[RPBE] L12 Zr3Al: elastic constant C33 = 142 GPa, elastic constant C44 = 71.5 GPa, elastic constant C66 = 71.5 GPa
[AM05] wolframite InNbO4: elastic constant C33 = 275 GPa, elastic constant C44 = 66.6 GPa, elastic constant C66 = 53.1 GPa
[DFT-PBEsol] Cd4HgS4Te (I-4m2): elastic constant C33 = 65.42 GPa, elastic constant C44 = 21.98 GPa, ν_VRH = 0.370, polycrystalline longitudinal elastic wave velocity v_l = 3.697 km/s, speed of sound (shear waves, polycrystal) = 1.681 km/s, θ_D from the mean sound velocity = 189.2 K
[DFT-PBEsol] ordered Si0.5Sn0.5 (P63mc, #186): elastic constant C33 = 128.6 GPa, elastic constant C44 = 32.66 GPa, ν_VRH = 0.244, empirical Vickers hardness estimate = 5.765 GPa, polycrystalline longitudinal elastic wave velocity v_l = 4.989 km/s, speed of sound (shear waves, polycrystal) = 2.905 km/s
[DFT-PBEsol] Ca4GaSn (P4/mmm): elastic constant C33 = 55.14 GPa, elastic constant C44 = 11.52 GPa, direction-averaged Drude plasma frequency = 2.041 eV, unscreened plasma energy in the basal plane = 2.377 eV, Drude plasma energy ħω_p along the c axis = 1.098 eV, ρ_0λ averaged over transport directions = 26.79 10⁻¹⁶ Ω m²
[DFT-PBEsol] V5Mo4 (P-3m1, #164): elastic constant C33 = 315.4 GPa, elastic constant C44 = 89.51 GPa, ν_VRH = 0.375, polycrystalline longitudinal elastic wave velocity v_l = 6.143 km/s, speed of sound (shear waves, polycrystal) = 2.746 km/s, θ_D from the mean sound velocity = 383.8 K
[MS2] hexagonal close-packed Lu: elastic constant C33 = 103 GPa, elastic constant C44 = 33.5 GPa, elastic constant C66 = 33.8 GPa; vs measured: C33 80.9 GPa (295 K, measured values compiled by Hearmon), C44 26.79 GPa (hcp, single crystal, 300 K, adiabatic), C66 29.12 GPa (hcp, single crystal, 77.2 K)
[DFT-PBEsol] Pd5Sn7 (I4mm): elastic constant C33 = 145.5 GPa, elastic constant C44 = 26.36 GPa, ν_VRH = 0.355, polycrystalline longitudinal elastic wave velocity v_l = 4.032 km/s, speed of sound (shear waves, polycrystal) = 1.912 km/s, θ_D from the mean sound velocity = 233.6 K
[optB88-vdW] tetragonal CsPb2Br5: elastic constant C33 = 20.7 GPa, elastic constant C44 = 10.7 GPa, elastic constant C66 = 17.2 GPa
[r2SCAN+rVV10] CoF2 (P42/mnm, #136): elastic constant C33 = 215 GPa, elastic constant C44 = 37.2 GPa, elastic constant C66 = 95.4 GPa